According to r²SCAN, a neutral Co-on-Ni antisite in Co4PtNi [Pmm2] (36-atom cell) has a density of states within about 0.4 eV of the Fermi energy of 0.889 states/eV per atom, a spin polarisation of the electronic states near the Fermi level of -67.98 %, a net spin magnetic moment per cell of 51.69 Bohr magnetons and a highest spin magnetic moment among all atomic sites of 1.972 Bohr magnetons. According to r²SCAN, MgFe3O5 [Cmcm] (remark: not the ground state) has a density of states within about 0.4 eV of the Fermi energy of 0.285 states/eV per atom, a spin polarisation of the electronic states near the Fermi level of -99.13 % and a highest spin magnetic moment among all atomic sites of 4.022 Bohr magnetons. At the PBEsol+SOC level, YCo2P2 [Fmmm] shows a density of states within about 0.4 eV of the Fermi energy of 0.569 states/eV per atom, a highest spin magnetic moment among all atomic sites of 0.633 Bohr magnetons and a magnitude of the largest atomic orbital magnetic moment of 0.034 Bohr magnetons. According to SG4, a neutral Sc-on-Zn antisite (ScZn) in Ni1 Pd2 Sc4 Zn1 [R3̄m] (simulation box of 32 atoms) has a density of states within about 0.4 eV of the Fermi energy of 0.869 states/eV per atom. At the HSE level, Ge1 La1 Ru1 [P4/nmm] shows a density of states within about 0.4 eV of the Fermi energy of 0.577 states/eV per atom, a modulus of rigidity (Hill average) of 41.13 GPa, an isotropic Young's modulus in the Voigt–Reuss–Hill (VRH) scheme of 103.6 GPa, an elastic stiffness c11 of 179.3 GPa, an elastic stiffness c12 of 66.36 GPa and an elastic stiffness c13 of 36.94 GPa. According to r²SCAN, a neutral Al-site vacancy (VAl) (next to 9 Al, 2 La and 1 Rh) in Al11 La1 Rh1 [P1̄] (simulation box of 26 atoms) has a density of states within about 0.4 eV of the Fermi energy of 0.385 states/eV per atom. At the GGA-PBEsol level, a Pb-for-In substitution (PbIn) (6-fold site) in In3 Ni1 [P4₂/mnm] (substitution level 1/24) shows a density of states within about 0.4 eV of the Fermi energy of 0.494 states/eV per atom. According to rev-vdW-DF2, C3 Ge1 Pb8 [P3m1] (biaxial ε∥ = -1%, (0001) plane) has a density of states within about 0.4 eV of the Fermi energy of 0.447 states/eV per atom and a half-trace of the in-plane stress tensor (compression negative) of -0.929 GPa. According to GGA-PBEsol, CdSnAs2 [Ama2] (-1.5% biaxial strain in the (001) plane) has a density of states within about 0.4 eV of the Fermi energy of 0.132 states/eV per atom, an E(ε) − E(0) of 2.591 meV atom⁻¹ and a half-trace of the in-plane stress tensor (compression negative) of -0.940 GPa. According to HSE, L12 FePd₃ has a density of states within about 0.4 eV of the Fermi energy of 0.388 states/eV per atom, a spin polarisation of the electronic states near the Fermi level of -28.99 % and a highest spin magnetic moment among all atomic sites of 3.821 Bohr magnetons. Measurements on it find an ordered moment of 2.73 μB (ordered AuCu3 type, for Fe). At the GGA-PBEsol level, La5Bi3 [P63/mcm] shows a density of states within about 0.4 eV of the Fermi energy of 1.052 states/eV per atom. At the BLYP level, Au1 Cu2 [Cmcm] shows a density of states within about 0.4 eV of the Fermi energy of 0.273 states/eV per atom. At the r²SCAN+D3(BJ)-ATM level, the neutral O interstitial (Oᵢ) in Pd1 Pt1 Ru1 Ta1 [Pmmm] (simulation box of 32 atoms) shows a density of states within about 0.4 eV of the Fermi energy of 0.570 states/eV per atom. According to GGA-PBEsol, Fe1 Mo4 Ta5 [P4/mmm] has a density of states within about 0.4 eV of the Fermi energy of 0.675 states/eV per atom, a spin polarisation of the electronic states near the Fermi level of 6.51 % and a highest spin magnetic moment among all atomic sites of 0.942 Bohr magnetons. At the HSE level, Fe2 Ge8 Ir1 Ni1 [Immm] shows a density of states within about 0.4 eV of the Fermi energy of 0.199 states/eV per atom, a spin polarisation of the electronic states near the Fermi level of 15.00 % and a highest spin magnetic moment among all atomic sites of 1.474 Bohr magnetons. At the GGA-PBEsol level, Co1 Ge1 Si1 V1 [Pmm2] (1/1 superlattice) shows a density of states within about 0.4 eV of the Fermi energy of 0.775 states/eV per atom and a maximum zone-centre phonon frequency ω_max of the modelled cell of 407.7 1/cm. According to r²SCAN+rVV10, Cu3Au-type MnNi₃ (remark: doubtful: the average over energy may be far from the value at the Fermi level itself, and can even change the other way) has a density of states within about 0.4 eV of the Fermi energy of 0.638 states/eV per atom and a spin polarisation of the electronic states near the Fermi level of -30.96 %. At the HSE level, Hf2 S8 Ta1 Zr1 [P3m1] shows a density of states within about 0.4 eV of the Fermi energy of 0.193 states/eV per atom. At the GGA-PBEsol level, a Pt-for-Ru substitution (PtRu) (site 5 of 5) in Ir1 Ru1 [Cm] (substitution level 1/15) shows a density of states within about 0.4 eV of the Fermi energy of 0.954 states/eV per atom. According to revTPSS, TiAlIr2Co8 [P-4m2] (remark: doubtful) has a density of states within about 0.4 eV of the Fermi energy of 1.125 states/eV per atom, a spin polarisation of the electronic states near the Fermi level of -59.81 % and a highest spin magnetic moment among all atomic sites of 1.606 Bohr magnetons. At the GGA-PBEsol level, an Ag-for-Rh substitution (AgRh) in Rh1 Ti2 [I4/mmm] (substitution level 1/9) shows a density of states within about 0.4 eV of the Fermi energy of 0.661 states/eV per atom. According to r²SCAN, C₁₂H₁₆Cl₂AuN₄O₂ [P1̄] (biaxial ε∥ = -0.8%, (001) plane) (remark: doubtful: the average over energy may be far from the value at the Fermi level itself, and can even change the other way) has a density of states within about 0.4 eV of the Fermi energy of 0.073 states/eV per atom. At the MS-PBEl level, C6 Cr1 Nb2 Ta3 [P3m1] (-1.5% uniaxial deformation along [11̄00]) shows a density of states within about 0.4 eV of the Fermi energy of 0.309 states/eV per atom, a spin polarisation of the electronic states near the Fermi level of -0.01 % and a highest spin magnetic moment among all atomic sites of 2.215 Bohr magnetons. At the r²SCAN+rVV10 level, a Ru-for-Ir substitution (RuIr) in Ir2 La5 O12 [C2/m] (substitution level 1/4) shows a density of states within about 0.4 eV of the Fermi energy of 0.174 states/eV per atom, a spin polarisation of the electronic states near the Fermi level of -18.86 %, a net spin magnetic moment per cell of 0.991 Bohr magnetons and a highest spin magnetic moment among all atomic sites of 1.164 Bohr magnetons. According to mBEEF, SrMgPd2Hg [F222] has a density of states within about 0.4 eV of the Fermi energy of 0.341 states/eV per atom. According to HSE, a Cd-for-Al substitution (CdAl) in Ag1 Al1 Mo5 Ru1 [Pmm2] (substitution level 1/4) has a density of states within about 0.4 eV of the Fermi energy of 0.452 states/eV per atom. At the GGA-PBEsol level, a C-for-N substitution (CN) (site 3 of 3) in Al1 As1 B3 N3 [Pm] (substitution level 1/12) shows a density of states within about 0.4 eV of the Fermi energy of 0.106 states/eV per atom. According to r²SCAN, Se4 Sn1 Ti1 [P4̄2c] has a density of states within about 0.4 eV of the Fermi energy of 0.165 states/eV per atom. At the vdW-DF level, P1 Sc1 Ti1 [P4/nmm] shows a density of states within about 0.4 eV of the Fermi energy of 0.815 states/eV per atom. According to HSE, Ge1 Hf3 Si2 Zr3 [P6̄2m] has a density of states within about 0.4 eV of the Fermi energy of 0.395 states/eV per atom. At the GGA-PBEsol level, Ba2 Hf1 P4 Rh2 Ti1 [C222] shows a density of states within about 0.4 eV of the Fermi energy of 0.442 states/eV per atom, a modulus of rigidity (Hill average) of 33.78 GPa, an isotropic Young's modulus in the Voigt–Reuss–Hill (VRH) scheme of 88.91 GPa, a maximum zone-centre phonon frequency ω_max of the modelled cell of 369.7 1/cm, an alloy formation enthalpy from the I4̄m2 parent compounds BaTiRhP₂ and BaHfRhP₂ of 5.683 meV atom⁻¹ and a polycrystalline Poisson's ratio ν (Hill average) of 0.316. According to r²SCAN+rVV10, a P-for-S substitution (P_S) (site 4 of 4) in S8 Ta2 V1 W1 [P6̄m2] (substitution level 1/24) has a density of states within about 0.4 eV of the Fermi energy of 0.372 states/eV per atom and a highest spin magnetic moment among all atomic sites of 1.016 Bohr magnetons.